| Compound | Space group | Case | measured | Method | Result |
|---|---|---|---|---|---|
| RbNaTiS$_{3}$ | Cmcm | - | - | r2SCAN+rVV10 | electron DOS effective mass 1.4 mₑ; N$_{c}$ at 300 K 4.2e+19 cm⁻³; energy separation between the two lowest conduction bands 0.70 eV; effective hole mass 1.2 mₑ; density of states effective mass of holes 3.0 mₑ; N$_{v}$ at 300 K 1.3e+20 cm⁻³ |
| Hf4AgGa | I422 | - | - | DFT (r2SCAN) | e-ph resistivity at 300 K (I ∥ ab) 198.4 μΩ-cm; phonon-induced electrical resistivity in the c direction at 300 K 67.12 μΩ-cm; λ$_{e}$-ph 0.823; mean free path of electrons at 300 K 1.736 nm |
| beta-gallium selenide | P6$_{3}$/mmc | Be$_{Ga}$ defect, 1 in 16 | undoped GaSe (P63/mmc): band gap = 2.0 eV | rMS-RPBEl | theoretical max. energy gap near E$_{F}$ 1.003 eV; theoretical energy of the lowest unoccupied state relative to the highest occupied state 0.000 eV |
| Y$_{2}$NiAl$_{4}$Ge$_{2}$ | I4/mmm | - | - | DFT (r2SCAN) | absorptive part ε$_{2}$ of the interband dielectric function averaged from 800 to 2500 nm 18 |